InAsS4 [No. 82], point defect Ge_As, 1/5 substitution
functional: hybrid DFT (HSE06)
theoretical widest gap in the density of states around E_F: 2.784 eV
theoretical electronic gap between occupied and empty levels: 0.093 eV
total spin moment per cell: 1 μ_B
largest local spin magnetic moment μ_spin: 0.129 μ_B

ReSi11N16 [No. 1]
functional: r2SCAN+rVV10
remark: doubtful
theoretical widest gap in the density of states around E_F: 1.538 eV

HfS2 [Fd-3m], neutral Hf vacancy, 24-atom cell
functional: vdW-DF
remark: doubtful: the cell, or its vacuum, may be too small for this result
theoretical widest gap in the density of states around E_F: 1.058 eV
theoretical electronic gap between occupied and empty levels: 1.058 eV
experiment: undoped HfS2 (P-3m1): band gap = 1.96 eV

Ga8P3As5 [No. 3], neutral point defect P_As (site 2 of 3), 32-atom supercell
functional: TASK
theoretical widest gap in the density of states around E_F: 2.102 eV
theoretical electronic gap between occupied and empty levels: 2.102 eV

CaGe2O5 [No. 55]
functional: vdW-DF3-opt1
theoretical widest gap in the density of states around E_F: 2.876 eV
theoretical electronic gap between occupied and empty levels: 2.876 eV

CuFeI4 [No. 5], neutral point defect V_I (site 2 of 2), 36-atom supercell
functional: BEEF-vdW
remark: doubtful: the moment doesn't fit the electron count, so bands are partly filled on this k-mesh
theoretical widest gap in the density of states around E_F: 0.333 eV
theoretical electronic gap between occupied and empty levels: 0.000 eV

demicheleite-(Br) (bismuth sulfobromide), point defect Cl_Br, 1/8 substitution
functional: r2SCAN+D3(BJ)
theoretical widest gap in the density of states around E_F: 2.284 eV
theoretical electronic gap between occupied and empty levels: 2.284 eV
experiment: undoped BiSBr (SbSI type, Pnma): band gap = 1.88 eV

Ga2Al5P4Sb3 [R3m]
functional: hybrid DFT (HSE06)
theoretical widest gap in the density of states around E_F: 0.638 eV
theoretical electronic gap between occupied and empty levels: 0.638 eV

Sr2As [No. 139], point defect P_As, 1/10 substitution
functional: PBEsol0
remark: doubtful
theoretical widest gap in the density of states around E_F: 0.565 eV
theoretical electronic gap between occupied and empty levels: 0.565 eV

Mg3Ta6O11 [No. 164], point defect Se_O (next to 4 Ta), 1/22 substitution
functional: hybrid DFT (HSE06)
theoretical widest gap in the density of states around E_F: 0.727 eV
theoretical electronic gap between occupied and empty levels: 0.727 eV

α-antimony telluride, point defect Au_Sb, 1/14 substitution
functional: r2SCAN+rVV10
theoretical widest gap in the density of states around E_F: 0.491 eV
theoretical electronic gap between occupied and empty levels: 0.000 eV
experiment: undoped Sb2Te3 (rhombohedral tetradymite-type, R-3m): band gap = 0.26 eV (4.2 K, tunnelling spectroscopy)

FrYO2 [No. 194], point defect F_O, 1/16 substitution
functional: DFT (r2SCAN)
theoretical widest gap in the density of states around E_F: 3.339 eV
theoretical electronic gap between occupied and empty levels: 0.000 eV

CaLa2Se4 [No. 10], point defect Na_Ca, 1/4 substitution
functional: BLYP
theoretical widest gap in the density of states around E_F: 1.476 eV
theoretical electronic gap between occupied and empty levels: 0.000 eV

PdZnF4 [No. 82], neutral point defect F_i, 24-atom supercell
functional: hybrid DFT (HSE06)
theoretical widest gap in the density of states around E_F: 1.866 eV
theoretical electronic gap between occupied and empty levels: 1.866 eV
total spin moment per cell: 1 μ_B
largest local spin magnetic moment μ_spin: 0.320 μ_B

AgGaBr2I2 [No. 1], neutral point defect V_Ag, 30-atom supercell
functional: HISS
theoretical widest gap in the density of states around E_F: 3.940 eV
theoretical electronic gap between occupied and empty levels: 0.000 eV
total spin moment per cell: 1 μ_B
largest local spin magnetic moment μ_spin: 0.155 μ_B

In3Al2As5 [I-4m2], Ge substituting for In (site 2 of 2), 1 in 9
functional: hybrid DFT (HSE06)
theoretical widest gap in the density of states around E_F: 0.862 eV
theoretical electronic gap between occupied and empty levels: 0.000 eV

BaGaAlS4 [No. 125], neutral point defect Ga_Al, 28-atom supercell
functional: hybrid DFT (HSE06)
theoretical widest gap in the density of states around E_F: 3.799 eV
theoretical electronic gap between occupied and empty levels: 3.799 eV

M-type LuTaO4 [C2/c], Hf substituting for Lu, 1 in 4
functional: hybrid DFT (HSE06)
theoretical widest gap in the density of states around E_F: 4.093 eV
theoretical electronic gap between occupied and empty levels: 1.137 eV
total spin moment per cell: 1 μ_B

Sr3Sc2O6 [No. 139], point defect Ba_Sr (8-fold site), 1/9 substitution
functional: DD-r2SCANH
theoretical widest gap in the density of states around E_F: 4.683 eV
theoretical electronic gap between occupied and empty levels: 4.683 eV

SrAl4O7 [C2/c]
functional: hybrid DFT (HSE06)
theoretical widest gap in the density of states around E_F: 5.545 eV
theoretical electronic gap between occupied and empty levels: 5.545 eV
experiment: SrAl4O7 (C2/c): optical gap = 5.11 eV (powder, doped with 15% Dy3+, combustion synthesis, UV absorption)

RbKAgP [P21/m], neutral P vacancy, 32-atom cell
functional: DD-RSH-CAM
remark: doubtful: the k-mesh, or the interpolation on it, may be too coarse
theoretical widest gap in the density of states around E_F: 1.082 eV

2H-indium arsenide, point defect Se_In, 1/18 substitution
functional: hybrid DFT (HSE06)
remark: doubtful: the moment doesn't fit the electron count, so bands are partly filled on this k-mesh
theoretical widest gap in the density of states around E_F: 0.382 eV
theoretical electronic gap between occupied and empty levels: 0.000 eV
total spin moment per cell: 0.750 μ_B
largest local spin magnetic moment μ_spin: 0.210 μ_B
experiment: InAs (wurtzite, P63mc): band gap = 0.48 eV (nanostructure, 10 K, polarized photocurrent spectroscopy)

cubic zirconium vanadate [No. 205], point defect Fe_Zr, 1/4 substitution
functional: DD-r2SCANH
remark: doubtful
theoretical widest gap in the density of states around E_F: 2.901 eV
theoretical electronic gap between occupied and empty levels: 2.901 eV
experiment: undoped ZrV2O7 (Pa-3): optical gap = 2.05 eV (ceramic, 298 K, UV-vis absorption)

MgCd4S5 [No. 8], point defect P_S (site 2 of 5), 1/15 substitution
functional: hybrid DFT (HSE06)
remark: doubtful
theoretical widest gap in the density of states around E_F: 1.238 eV
total spin moment per cell: 1 μ_B